Calculated properties

Q: What does MACE-MPA-0 (machine-learned potential) give for Ti2TaNbRu4 (space group P4/mmm) (1 + 1 superlattice)?
A: The mean atomic volume is 15 Å³/atom.

Q: What does r²SCAN+rVV10 give for AgSbTe2 (space group R-3m)?
A: The mean atomic volume is 28 Å³/atom.
As measured, AgSbTe2 (P4/mmm) has a volume of 27.91 Å³/atom (293 K, diffraction).

Q: What does r²SCAN give for AgHF3 (space group Pnma)?
A: The mean atomic volume is 12 Å³/atom.

Q: What does PBE give for NaCuAs (space group P63/mmc) (wavelength: 1550, thickness: 10)?
A: The b* is 3, the C* (CIE L*C*h) is 44, the solar absorptance αs (flat surface) is 47 %, the visible light transmittance of a film 10 nm thick is 84 %, the hyperbolic bandwidth is 1.11 eV and the polarization contrast in reflectance at 1550 nm is 12 points.

Task: estimate the PBEsol result for CaZn5 (space group P6/mmm) (remark: doubtful).
Answer: average nearest-neighbor distance ⟨dNN⟩ 2.656 angstrom

Q: What does r²SCAN+U give for FePdPt2O6 (space group Cmmm)?
A: The formation energy is -0.9 eV per atom.

Q: What does r²SCAN give for Zn4TeO3 (space group P-43m) (remark: doubtful: it includes the strain energy of another functional's geometry)?
A: The ΔH_mix relative to ZnTe (F-43m) and ZnO (F-43m) is 281.5 meV per atom.

Q: What does r²SCAN give for Nb3AuZn (space group P213)?
A: The formation energy is -0.1 eV per atom.

Q: What does PBEsol give for Zr2VCN2 (space group P-3m1) (remark: doubtful)?
A: The lowest q = 0 optical phonon frequency ν_opt (minus sign if imaginary) is 159.5 cm-1.

Q: What does HSE06+D3 give for NaZnSb (space group Pnma)?
A: The formation energy is -0.4 eV per atom.

Task: estimate the GW (G0W0@LDA) result for Rb2PtC2 (space group P-3m1) (on the lattice of Cs2PtC2).
Answer: calculated smallest direct gap 1.412 eV

Q: What does PBEsol give for NbGa3 (space group I4/mmm) (+0.75% biaxial strain in the (001) plane)?
A: The (ρλ)_ab is 51.36 10⁻¹⁶ Ω m², the ρλ figure of merit for c-axis transport is 36.04 10⁻¹⁶ Ω m², the energy relative to the unstrained structure is 1.822 meV per atom and the average of the two in-plane principal stresses (tension taken as positive) is 2.451 GPa.

Task: estimate the r²SCAN result for Mg3Cu4Be5 (space group P1).
Answer: calculated density 4.39 g/cm^3, cohesion energy 3.38 eV per atom and density of states at the Fermi level 0.25 per eV per atom

Task: estimate the HSEsol result for Ge5SSe2Te2 (space group Cm).
Answer: calculated bandgap energy 0.5 eV

Task: estimate the r²SCAN+rVV10 result for MgCl2 (space group Pnnm).
Answer: calculated bandgap energy 5.8 eV
In experiments on MgCl2 (R-3m), the band gap is 9.2 eV.

Task: estimate the HSE06 result for BaAgS2 (space group C2/m).
Answer: mean atomic volume 26 Å³/atom